DFT results

AM05 predicts that CaPtAl [P4/nmm] has an atomic volume of 20.5 Å³ per atom. Experiment gives CaPtAl (Pnma) a volume of 19.82 Å³/atom (293 K, diffraction).

r2SCAN+U+rVV10 gives CoCs3Br5 [Pnma] an atomic volume of 38.2 Å³ per atom. When CoCs3Br5 (I4/mcm) is measured, the volume is 37.39 Å³/atom (diffraction).

DFT-PBEsol predicts that Ir8Ni [I4/mmm] (-1% biaxial strain in the (110) plane) has an atomic volume of 13.6 Å³ per atom.

DFT (LDA) gives CrCsTe2 [R3m] (at 1 GPa) an atomic volume of 29.0 Å³ per atom.

r2SCAN+rVV10 predicts that monocalcium aluminate (CaAl2O4) [P2_1/m] has an atomic volume of 10.3 Å³ per atom. In experiments on CaAl2O4 (P21/c), the volume is 12.76 Å³/atom (diffraction).

AM05 gives AgKO2 [Pmmm] ((001) biaxial strain, ε = -2%) an atomic volume of 15.8 Å³ per atom.

DFT-PBEsol predicts that LiCuIn2Se4 [I-42m] has an atomic volume of 24.8 Å³ per atom.

DFT-HSE06 predicts that ScAlSe2Te [Imm2] has an atomic volume of 25.6 Å³ per atom.

DFT-PBEsol predicts that MnAuZn6 [P4/mmm] (spins alternating (110) planes) has an atomic volume of 14.0 Å³ per atom.

DFT-r2SCAN gives CaMg2AsP [Cmmm] an atomic volume of 22.3 Å³ per atom.

DFT-r2SCAN predicts that rock-salt yttrium nitride has an atomic volume of 14.7 Å³ per atom. Experiment gives YN (Fm-3m) a volume of 14.50 Å³/atom (diffraction).

HSE06+D3 gives CCl3F3Ge [C2/m] an atomic volume of 22.9 Å³ per atom.

r2SCAN+rVV10 gives α-sodium antimony disulfide an atomic volume of 23.6 Å³ per atom. Experimentally, NaSbS2 (P-1) has a volume of 23.95 Å³/atom (diffraction).

DFT-r2SCAN predicts that Sr2Ag5Sn3 [Ibam] has an atomic volume of 24.9 Å³ per atom.

DFT-PBEsol gives Sn3Zn2SeSTe3 [Cm] an atomic volume of 28.7 Å³ per atom.

r2SCAN+rVV10 predicts that CsBaSr2 [Fm-3m] has an atomic volume of 67.3 Å³ per atom.

SevenNet-l3i5+D3(BJ) (machine-learned potential) predicts that Y2O2BrI [P4mm] has an atomic volume of 22.2 Å³ per atom.

vdW-DF3-opt1 gives Mg2PdIn [P4/mmm] an atomic volume of 18.3 Å³ per atom.

DFT-PBEsol predicts that Sc5Ge3 [P63/mcm] (+1.5% biaxial strain in the (0001) plane) has an atomic volume of 20.0 Å³ per atom.

DFT-PBEsol gives Pt3Ni3Ge4 [Cm] (at 5 GPa) an atomic volume of 14.0 Å³ per atom.

DFT-r2SCAN gives Pt4LaCa3 [P4/mmm] an atomic volume of 21.8 Å³ per atom.

DFT-r2SCAN predicts that Hf4NbPtBi2 [I4/mcm] has an atomic volume of 21.0 Å³ per atom.

MACE-MPA-0 (machine-learned potential) gives BaRhAg2 [R-3m] an atomic volume of 26.0 Å³ per atom.

PET-OMat-S (machine-learned potential) gives Ag2MgZnAs2 [P-4m2] an atomic volume of 20.7 Å³ per atom.

DFT-r2SCAN gives PtZrLa [P4/nmm] an atomic volume of 25.9 Å³ per atom.

r2SCAN+rVV10 gives CoMgSb6 [Pn-3] an atomic volume of 26.6 Å³ per atom.

vdW-DF3-opt2 predicts that SnIr7 [Fm-3m] has an atomic volume of 14.9 Å³ per atom.

DFT-r2SCAN predicts that SrNiZn3 [Pm-3m] has an atomic volume of 19.8 Å³ per atom.

DFT-r2SCAN gives Co2In2Si3 [R-3m] an atomic volume of 16.2 Å³ per atom.

r2SCAN+rVV10 gives Sn4MgAs5 [P3m1] an atomic volume of 30.7 Å³ per atom.

DFT-r2SCAN gives RhMnCaAsP [Imm2] an atomic volume of 16.5 Å³ per atom.

DFT-PBEsol predicts that Ti2MgSrO6 [Fm-3m] has an atomic volume of 11.4 Å³ per atom.